With r2SCAN, we obtain for hexagonal Ga<sub>2</sub>Ni<sub>3</sub>Zr [P6<sub>3</sub>/mmc, #194] a volume of 13.6 Å³/atom.
Calculations on monoclinic W<sub>2</sub>TiHfC<sub>3</sub> [Cm, #8] with PET-OMat-S (machine-learned potential) yield a volume of 12.1 Å³/atom.
Calculations on Sc4Ni7Ge6 [Im-3m] with r2SCAN yield a volume of 14.3 Å³/atom.
With r2SCAN+U, we obtain for orthorhombic VSc<sub>6</sub>Cu<sub>5</sub>O<sub>13</sub> [Pmm2, #25] a volume of 12.5 Å³/atom.
With AM05, we obtain for hexagonal close-packed thulium a volume of 29.0 Å³/atom. When it is measured, the volume is 30.10 Å³/atom (diffraction).
With r2SCAN+SOC, we obtain for NbTe4 [P4/mcc] a volume of 30.3 Å³/atom. Measurements on NbTe4 (P4/mcc) find a volume of 28.88 Å³/atom (diffraction).
With r2SCAN, we obtain for monoclinic NpCa<sub>2</sub>Rb<sub>3</sub>O<sub>6</sub> [C2/m, #12] a volume of 17.1 Å³/atom.
With PET-OMat-S (machine-learned potential), we obtain for monoclinic CrAs<sub>2</sub> (chromium diarsenide) [C2/m, #12] (+3% uniaxial strain along [001]) a volume of 15.7 Å³/atom.
Calculations on trigonal ordered HgTe<sub>0.2</sub>Se<sub>0.8</sub> [P3m1, #156] with r2SCAN+rVV10 yield a volume of 30.1 Å³/atom.
Calculations on monoclinic CdPt<sub>2</sub>Ca<sub>2</sub> [C2/m, #12] with PBEsol yield a volume of 21.7 Å³/atom.
Calculations on orthorhombic CaLi<sub>2</sub>AsP [Fmm2, #42] (I4mm order) with PET-OMat-S (machine-learned potential) yield a volume of 18.2 Å³/atom.
With r2SCAN, we obtain for GaNbO4 [C2/m] a volume of 12.4 Å³/atom. In the lab, GaNbO4 (C2) shows a volume of 12.59 Å³/atom (diffraction).
Calculations on tetragonal Li<sub>4</sub>OCl<sub>2</sub> [I4/mmm, #139] with r2SCAN yield a volume of 13.0 Å³/atom.
With r2SCAN+U, we obtain for PbCrO(BO3) [Pnma] a volume of 12.2 Å³/atom. In the lab, PbCrO(BO3) (Pnma) shows a volume of 12.00 Å³/atom (diffraction).
With r2SCAN+rVV10, we obtain for orthorhombic ZnAgRbTe<sub>2</sub> [Cmme, #67] a volume of 32.5 Å³/atom.
Calculations on Mn6ZnSnN2 [P4/mmm] with r2SCAN (remark: doubtful) yield a volume of 13.1 Å³/atom.
With HSEsol, we obtain for HfZrRu2Sb2 [P-4m2] (+2.4% uniaxial strain along [110]) a volume of 20.3 Å³/atom.
With optB88-vdW, we obtain for orthorhombic GaZn<sub>2</sub>Rh<sub>6</sub>Hf<sub>3</sub> [Immm, #71] (at 15 GPa) a volume of 14.5 Å³/atom.
Calculations on a configurationally random alloy of MgMo<sub>0.1</sub>W<sub>0.9</sub>O<sub>4</sub> [P2/c, #13] with r2SCAN yield a volume of 10.9 Å³/atom.
Calculations on Ta2V2CN [Imm2] with PET-OMat-S (machine-learned potential) yield a volume of 12.6 Å³/atom.
Calculations on trigonal Zr<sub>2</sub>Ru<sub>3</sub>Si [P-3m1, #164] with PET-OMAD-S (machine-learned potential) yield a volume of 15.3 Å³/atom.
Calculations on monoclinic Cs<sub>2</sub>HgN<sub>2</sub>O<sub>6</sub> [C2/m, #12] with r2SCAN yield a volume of 21.1 Å³/atom.
Calculations on rhombohedral Au<sub>4</sub>RhBa<sub>8</sub> [R-3m, #166] with r2SCAN yield a volume of 43.5 Å³/atom.
With PBEsol, we obtain for orthorhombic CuRh<sub>2</sub>NbTi [Ama2, #40] a volume of 15.3 Å³/atom.
Calculations on monoclinic BeCs<sub>2</sub>O<sub>2</sub> [P2<sub>1</sub>/c, #14] with r2SCAN yield a volume of 22.2 Å³/atom.
Calculations on uklonskovite (NaMg(SO<sub>4</sub>)F·2H<sub>2</sub>O) with r2SCAN yield a volume of 9.6 Å³/atom. Experimentally, it has a volume of 9.78 Å³/atom (diffraction).
Calculations on rhombohedral Zn<sub>2</sub>CuBa [R3m, #160] with r2SCAN+SOC yield a volume of 23.5 Å³/atom.
Calculations on tetragonal TiTa<sub>2</sub> [I4/mmm, #139] with r2SCAN yield a volume of 17.8 Å³/atom.
With r2SCAN+rVV10, we obtain for Rb4US5 [I4] a volume of 31.9 Å³/atom.
With GFN1-xTB (tight binding), we obtain for Ga4As3Bi [P-43m] a volume of 27.3 Å³/atom.
With PBEsol, we obtain for orthorhombic ordered Sc<sub>0.875</sub>Al<sub>0.125</sub>N [Imm2, #44] (at 8 GPa) a volume of 12.3 Å³/atom.
With r2SCAN, we obtain for a configurationally random alloy of Y<sub>2.5</sub>Zr<sub>2.5</sub>Si<sub>3</sub> [P6<sub>3</sub>/mcm, #193] a volume of 21.7 Å³/atom.